DFT-r2SCAN predicts that Sc₂NiPt₃ (Cmmm) has a computed electronic band gap of 0.00 eV.
DFT-r2SCAN gives NdMg2Pd9 (P4/mmm) a formation enthalpy of -0.56 eV atom⁻¹.
HLE16 predicts that BeCd₃S₂Se₂ (R3m) has a hole effective mass m_h* harmonically averaged over directions of 0.637 m_0.
DFT-r2SCAN predicts that SrLa₃Al₂Ir₂O₁₂ (R3̄) has an atomic volume of 11.7 A^3/atom.
HSE12 predicts that BaSrCa₂Cu (P4/mmm) has a density of states within about 0.2 eV of the Fermi energy of 0.686 states/eV per atom.
DFT-r2SCAN predicts that Y₃Co₂Ga₉ (Immm) has a V_zz at the Co nucleus of -0.67 ×10²¹ V/m², an EFG asymmetry parameter η at the Co site of 0.70, an absolute value of eQV_zz/h at the cobalt nucleus of 6.84 MHz and a highest-frequency Co NQR line of 1.39 MHz.
r2SCAN+U predicts that CsK₂CeBr₆ (P2₁/c) has a NN Ce–Br separation of 2.89 Å, a NN K–Br separation of 3.26 Å and a NN Cs–Br separation of 3.44 Å.
SCAN predicts that Ag2Al2S3Te (C2) (+1.6% uniaxial strain along [001], other dimensions held) has a computed minimum direct energy gap of 1.999 eV.
DFT-r2SCAN predicts that Na₂Cl₃F₆ (C2/c) has a NN Cl–F separation of 1.82 Å and a NN Na–F separation of 2.26 Å.
r2SCAN with HSE06 band edges gives a Eu-for-Ga substitution (EuGa) in CuPt-ordered Ga₀.₅Al₀.₅As (in the growth that favours it most) (remark: further charges may be stable) a formation energy for E_F in the middle of the band gap of 2.52 eV.
DFT-r2SCAN gives Na4Pu3SbS8 (R-3m) a ⟨q_Bader⟩(Na) of 0.87 e, a ⟨q_Bader⟩(Pu) of 1.81 e, a ⟨q_Bader⟩(Sb) of 1.30 e and a ⟨q_Bader⟩(S) of -1.27 e.
DFT-r2SCAN predicts that B2 NiTi has an atomic volume of 13.4 A^3/atom. In experiments on NiTi (P21/m), the volume is 13.64 Å³/atom (diffraction).
r2SCAN+rVV10 predicts that Rb₂LiTlBr₅ (Cmc2₁) has an average volume of rubidium atoms by Bader partitioning of 28.0 Å^3, an average volume of lithium atoms by Bader partitioning of 4.1 Å^3, an average volume of thallium atoms by Bader partitioning of 25.2 Å^3 and an average volume of bromine atoms by Bader partitioning of 41.7 Å^3.
DFT-r2SCAN gives TiAl₃C₃ (P6₃/mmc) a Fermi velocity (RMS average) of 5.41 10⁵ m/s, a plasma frequency along the a axis of 4.57 eV, a ħω_p,b of 4.57 eV and an ω_p,c of 0.69 eV.
r2SCAN+rVV10 predicts that K₂PdBi₂ (Cmcm) has an electron density-of-states effective mass of 0.74 m_0, a conduction band effective density of states N_c at 300 K of 1.6e+19 per cm³, a CB1–CB2 separation of 0.26 eV, a valence-band hole effective mass of 1.9 m_0, a m_dh* of 4.8 m_0 and an effective density of states for holes at T = 300 K of 2.7e+20 per cm³.
DFT-r2SCAN gives Ra2AlH7 (C2/c) a NN Al–H separation of 1.74 Å and a NN Ra–H separation of 2.67 Å.